compound  space group  case  experimental value  method  remark  result
Ta₂Fe₃Si  P6₃/mmc  -  -  DFT-r2SCAN  -  Fermi-level density of states g(E_F) in the presence of SOC 0.95 per eV per atom; cohesive energy per atom with spin-orbit coupling (SOC) 5.96 eV per atom
Cu3AsS4  Pmn21  Cu vacancy, site 2a at 0 0.16 0, in the growth that favours it most  -  r2SCAN with HSE06 band edges  further charges may be stable  energy of formation for net charge -1 with the electron chemical potential at the VBM 0.52 eV
RbAgBiF₅  C2/c  -  -  DFT-r2SCAN  -  distance between the nearest bismuth and fluorine atoms 2.24 Å; distance between the nearest silver and fluorine atoms 2.31 Å; distance between the nearest rubidium and fluorine atoms 2.79 Å
BiCrO₄  Cmmm  -  -  r2SCAN+U  -  energy separation to the next valence band of the same spin 0.63 eV
CaYPd2Al4  Amm2  -  -  DFT-r2SCAN  metallic, and in good metals electrons carry most of the heat  ratio of bulk modulus to shear modulus 1.81; longitudinal speed of sound 5.30 km s⁻¹; transverse wave speed c_T 2.99 km s⁻¹; Debye velocity 3.32 km s⁻¹; Debye temperature (Θ_D) 368 K; κ_min 0.87 W/m-K
LaMn₄P₁₂  Im3̄  -  -  DFT-r2SCAN  -  formation energy from the elements -0.50 eV per atom
Fr2NaGaCl6  Fm-3m  -  -  N12  -  mean high-frequency relative permittivity 2.927; directionally averaged long-wavelength refractive index 1.711; refractive index difference n_e − n_o 0.000
CaCoC₂  Amm2  -  -  DFT-r2SCAN  -  mass density 4.10 g/cm3; formation energy ΔE_cp relative to the most competing phases 62 meV/atom; cohesive energy 5.62 eV per atom
BaZn₂In  R3m  -  -  DFT-r2SCAN  -  lightness (L*) 71; a* 14; b* coordinate in CIELAB colour space -7; C*_ab 16
La₄GeBiS₂  P2/m  -  -  r2SCAN+rVV10  -  mean net atomic charge of La from Bader analysis 1.59 e; mean net atomic charge of Ge from Bader analysis -1.86 e; mean net atomic charge of Bi from Bader analysis -1.54 e; mean net atomic charge of S from Bader analysis -1.48 e
Mn₄(C₂O₄)(PO₄)₂·2H₂O  P2₁/c  -  -  r2SCAN+U+rVV10  -  second-order elastic constant C11 96.5 GPa; second-order elastic constant C12 35.7 GPa; second-order elastic constant C13 54.6 GPa; second-order elastic constant C22 124 GPa; second-order elastic constant C23 50.0 GPa; second-order elastic constant C33 115 GPa
RuO₂(110)/ML PdS₂  -  -  -  r2SCAN+rVV10 with HSE06 band edges  this method failed a lab check: a barrier's change between two contacts, against spectra  n-type Schottky barrier height 1.206 eV; p-type Schottky barrier height 1.031 eV
TaS₂  R3̄m  -  TaS2 (2H, P63/mmc): highest zone-centre phonon = 404 cm⁻¹ (single crystal, 300 K, Raman spectroscopy)  r2SCAN+rVV10  without LO-TO splitting  ω_max(Γ) 386 cm⁻¹
cubic PbZrO₃  Pm3̄m  -  PbZrO3 (Pbam): volume = 14.25 Å³/atom (300 K, diffraction)  DFT-HSE06  -  volume per atom 14.3 Å³/atom
PbAl₂GeO₆  C2/c  -  -  DFT-r2SCAN  -  hull distance 75 meV/atom; cohesive energy 5.50 eV per atom; mass density 5.06 g/cm3; SOC-corrected formation energy -2.368 eV per atom
Ca₂CoNbO₆  P2₁/c  -  -  r2SCAN+U  -  u_rms(Ca) along a at 298 K 0.080 Å; Ca rms displacement from equilibrium along b, ⟨u_b²⟩^(1/2), at 298 K 0.082 Å; root-mean-square displacement of calcium along the c axis at 298 K 0.080 Å; u_rms(Co) along a at 298 K 0.049 Å; Co rms displacement from equilibrium along b, ⟨u_b²⟩^(1/2), at 298 K 0.049 Å; root-mean-square displacement of cobalt along the c axis at 298 K 0.049 Å